Within r²SCAN, Ta4FeZn (space group P4/mcc) is found to have an energy above the convex hull of 67 meV atom⁻¹, an atomisation energy per atom of 6.34 eV per atom, a DOS at E_F of 0.77 per eV per atom, a bare Sommerfeld coefficient of 10.92 mJ/(mol K²), a theoretical density of 14.43 g/cm³ and an E_form (SOC) of -0.026 eV per atom. Within r²SCAN, SrCa2Pd2Pt7 (space group #166) is found to have an energy above the convex hull of 0.0 meV atom⁻¹, an atomisation energy per atom of 5.32 eV per atom, a DOS at E_F of 0.48 per eV per atom, a bare Sommerfeld coefficient of 13.7 mJ/(mol K²), a theoretical density of 13.02 g/cm³ and an E_form (SOC) of -0.809 eV per atom. CuAg2Au (space group #129) was studied in r²SCAN, where its energy above the convex hull equals 29 meV atom⁻¹, its atomisation energy per atom equals 3.29 eV per atom, its DOS at E_F equals 0.27 per eV per atom, its bare Sommerfeld coefficient equals 2.56 mJ/(mol K²), its theoretical density equals 12.45 g/cm³ and its E_form (SOC) equals -0.028 eV per atom. BiCrBO5 (space group #15) was studied in r²SCAN+U, where its energy above the convex hull equals 101 meV atom⁻¹, its DOS at E_F equals 0.17 per eV per atom, its bare Sommerfeld coefficient equals 3.12 mJ/(mol K²), its theoretical density equals 7.07 g/cm³ and its E_form (SOC) equals -1.927 eV per atom. SrAgAl (space group #14) was studied in r²SCAN, where its energy above the convex hull equals 19 meV atom⁻¹, its atomisation energy per atom equals 3.03 eV per atom, its DOS at E_F equals 0.45 per eV per atom, its bare Sommerfeld coefficient equals 3.18 mJ/(mol K²) and its theoretical density equals 4.77 g/cm³. Within r²SCAN, CaGe3 (space group #139) is found to have an energy above the convex hull of 164 meV atom⁻¹, an atomisation energy per atom of 3.69 eV per atom, a DOS at E_F of 0.37 per eV per atom, a bare Sommerfeld coefficient of 3.52 mJ/(mol K²) and a theoretical density of 5.15 g/cm³. Measurements on it find a Sommerfeld coefficient of 6.32 mJ/(mol K²) (from the heat capacity). Within r²SCAN, TiNi2Ru (space group #123) is found to have an energy above the convex hull of 70 meV atom⁻¹, an atomisation energy per atom of 5.45 eV per atom, a DOS at E_F of 0.66 per eV per atom, a bare Sommerfeld coefficient of 6.20 mJ/(mol K²) and a theoretical density of 8.94 g/cm³. MgMn2Pd5 (space group I4/mmm) was studied in r²SCAN, where its energy above the convex hull equals 7 meV atom⁻¹, its atomisation energy per atom equals 4.11 eV per atom, its DOS at E_F equals 0.26 per eV per atom, its bare Sommerfeld coefficient equals 4.96 mJ/(mol K²) and its theoretical density equals 9.21 g/cm³. Within r²SCAN, PuFeAl (space group C2/m) is found to have an energy above the convex hull of 52 meV atom⁻¹, an atomisation energy per atom of 4.07 eV per atom, a DOS at E_F of 0.71 per eV per atom, a bare Sommerfeld coefficient of 5.01 mJ/(mol K²), a theoretical density of 9.81 g/cm³ and an E_form (SOC) of -0.257 eV per atom. BaRhIrAs2 (space group #119) was studied in r²SCAN, where its energy above the convex hull equals 0.0 meV atom⁻¹, its atomisation energy per atom equals 4.92 eV per atom, its DOS at E_F equals 0.53 per eV per atom, its bare Sommerfeld coefficient equals 6.20 mJ/(mol K²), its theoretical density equals 9.02 g/cm³ and its E_form (SOC) equals -0.846 eV per atom. SrPt2Sb2 (space group #139) was studied in r²SCAN, where its energy above the convex hull equals 100 meV atom⁻¹, its atomisation energy per atom equals 4.40 eV per atom, its DOS at E_F equals 0.36 per eV per atom, its bare Sommerfeld coefficient equals 4.30 mJ/(mol K²), its theoretical density equals 9.92 g/cm³ and its E_form (SOC) equals -0.709 eV per atom. In the lab, SrPt2Sb2 (phase not stated) shows a Sommerfeld coefficient of 9.2 mJ/(mol K²) (polycrystal, arc-melted; structure differs from tetragonal CaBe2Ge2 type). YMgCuZn (space group #216) was studied in r²SCAN, where its energy above the convex hull equals 22 meV atom⁻¹, its atomisation energy per atom equals 3.07 eV per atom, its DOS at E_F equals 0.44 per eV per atom, its bare Sommerfeld coefficient equals 4.16 mJ/(mol K²) and its theoretical density equals 5.35 g/cm³. Mg2PdGa (space group #194) was studied in r²SCAN, where its energy above the convex hull equals 0.0 meV atom⁻¹, its atomisation energy per atom equals 3.09 eV per atom, its DOS at E_F equals 0.27 per eV per atom, its bare Sommerfeld coefficient equals 2.56 mJ/(mol K²) and its theoretical density equals 5.20 g/cm³. Within r²SCAN, Fe5Al (space group #65) is found to have an energy above the convex hull of 40 meV atom⁻¹, an atomisation energy per atom of 4.58 eV per atom, a DOS at E_F of 0.67 per eV per atom, a bare Sommerfeld coefficient of 9.48 mJ/(mol K²) and a theoretical density of 7.02 g/cm³. Within r²SCAN, LaYIn (space group #194) is found to have an energy above the convex hull of 26 meV atom⁻¹, an atomisation energy per atom of 3.96 eV per atom, a DOS at E_F of 0.94 per eV per atom, a bare Sommerfeld coefficient of 6.66 mJ/(mol K²) and a theoretical density of 6.18 g/cm³. Ba2SrAs (space group #160) was studied in r²SCAN+rVV10, where its energy above the convex hull equals 82 meV atom⁻¹, its atomisation energy per atom equals 3.15 eV per atom, its DOS at E_F equals 0.37 per eV per atom, its bare Sommerfeld coefficient equals 3.44 mJ/(mol K²) and its theoretical density equals 3.41 g/cm³. Within r²SCAN, YNiCu4 (space group #187) is found to have an energy above the convex hull of 0.0 meV atom⁻¹, an atomisation energy per atom of 4.28 eV per atom, a DOS at E_F of 0.53 per eV per atom, a bare Sommerfeld coefficient of 7.50 mJ/(mol K²) and a theoretical density of 7.83 g/cm³. Within r²SCAN, NiAs-type zirconium monotelluride (ZrTe) is found to have an energy above the convex hull of 82 meV atom⁻¹, an atomisation energy per atom of 4.94 eV per atom, a DOS at E_F of 0.38 per eV per atom, a bare Sommerfeld coefficient of 1.78 mJ/(mol K²), a theoretical density of 7.53 g/cm³ and an E_form (SOC) of -0.948 eV per atom. Within r²SCAN, Ta7Ir (space group Pm-3) is found to have an energy above the convex hull of 11 meV atom⁻¹, an atomisation energy per atom of 8.12 eV per atom, a DOS at E_F of 0.90 per eV per atom, a bare Sommerfeld coefficient of 16.96 mJ/(mol K²), a theoretical density of 17.17 g/cm³ and an E_form (SOC) of -0.281 eV per atom. ordered Mg0.5Zn0.5Rh (space group #123) was studied in r²SCAN, where its energy above the convex hull equals 0.0 meV atom⁻¹, its atomisation energy per atom equals 3.97 eV per atom, its DOS at E_F equals 0.48 per eV per atom, its bare Sommerfeld coefficient equals 2.24 mJ/(mol K²) and its theoretical density equals 8.82 g/cm³. NiRh2Zn (space group #8) was studied in r²SCAN, where its energy above the convex hull equals 86 meV atom⁻¹, its atomisation energy per atom equals 4.38 eV per atom, its DOS at E_F equals 0.93 per eV per atom, its bare Sommerfeld coefficient equals 8.76 mJ/(mol K²) and its theoretical density equals 10.68 g/cm³. Ta6NbMo2 (space group #12) was studied in r²SCAN, where its energy above the convex hull equals 17 meV atom⁻¹, its atomisation energy per atom equals 7.36 eV per atom, its DOS at E_F equals 0.97 per eV per atom, its bare Sommerfeld coefficient equals 20.52 mJ/(mol K²), its theoretical density equals 14.47 g/cm³ and its E_form (SOC) equals -0.099 eV per atom. Within r²SCAN, WCrRuPt (space group #47) is found to have an energy above the convex hull of 146 meV atom⁻¹, an atomisation energy per atom of 5.97 eV per atom, a DOS at E_F of 0.46 per eV per atom, a bare Sommerfeld coefficient of 4.40 mJ/(mol K²), a theoretical density of 15.58 g/cm³ and an E_form (SOC) of -0.104 eV per atom. Within r²SCAN, YZr3Ir2 (space group #26) is found to have an energy above the convex hull of 19 meV atom⁻¹, an atomisation energy per atom of 6.68 eV per atom, a DOS at E_F of 0.85 per eV per atom, a bare Sommerfeld coefficient of 12.06 mJ/(mol K²), a theoretical density of 9.67 g/cm³ and an E_form (SOC) of -0.782 eV per atom. Within r²SCAN, CoRh5Ir2 (space group #139) is found to have an energy above the convex hull of 38 meV atom⁻¹, an atomisation energy per atom of 5.76 eV per atom, a DOS at E_F of 1.01 per eV per atom, a bare Sommerfeld coefficient of 19.04 mJ/(mol K²), a theoretical density of 14.63 g/cm³ and an E_form (SOC) of 0.006 eV per atom. Within r²SCAN, HgCd2AuO4 (space group #12) is found to have an energy above the convex hull of 68 meV atom⁻¹, an atomisation energy per atom of 2.91 eV per atom, a DOS at E_F of 0.27 per eV per atom, a bare Sommerfeld coefficient of 5.12 mJ/(mol K²), a theoretical density of 8.97 g/cm³ and an E_form (SOC) of -0.747 eV per atom. Within r²SCAN, Ir2In3 (space group #71) is found to have an energy above the convex hull of 43 meV atom⁻¹, an atomisation energy per atom of 4.50 eV per atom, a DOS at E_F of 0.39 per eV per atom, a bare Sommerfeld coefficient of 4.65 mJ/(mol K²), a theoretical density of 12.69 g/cm³ and an E_form (SOC) of -0.192 eV per atom. Within r²SCAN, GeP4 (space group #14) is found to have an energy above the convex hull of 145 meV atom⁻¹, an atomisation energy per atom of 3.35 eV per atom, a DOS at E_F of 0.19 per eV per atom, a bare Sommerfeld coefficient of 2.20 mJ/(mol K²) and a theoretical density of 3.30 g/cm³. Rb7H5Cl (space group Cmcm) was studied in r²SCAN+rVV10, where its energy above the convex hull equals 71 meV atom⁻¹, its atomisation energy per atom equals 1.94 eV per atom, its DOS at E_F equals 0.09 per eV per atom, its bare Sommerfeld coefficient equals 2.7 mJ/(mol K²) and its theoretical density equals 2.53 g/cm³. Sr4Ag2In (space group #166) was studied in r²SCAN, where its energy above the convex hull equals 69 meV atom⁻¹, its atomisation energy per atom equals 2.47 eV per atom, its DOS at E_F equals 0.63 per eV per atom, its bare Sommerfeld coefficient equals 10.36 mJ/(mol K²) and its theoretical density equals 4.62 g/cm³. Au13Zn3 (space group #99) was studied in r²SCAN, where its energy above the convex hull equals 12 meV atom⁻¹, its atomisation energy per atom equals 3.16 eV per atom, its DOS at E_F equals 0.26 per eV per atom, its bare Sommerfeld coefficient equals 9.8 mJ/(mol K²), its theoretical density equals 16.94 g/cm³ and its E_form (SOC) equals -0.106 eV per atom. Within r²SCAN, ScPd9Te2 (space group #123) is found to have an energy above the convex hull of 82 meV atom⁻¹, an atomisation energy per atom of 4.19 eV per atom, a DOS at E_F of 0.69 per eV per atom, a bare Sommerfeld coefficient of 19.6 mJ/(mol K²), a theoretical density of 10.61 g/cm³ and an E_form (SOC) of -0.391 eV per atom.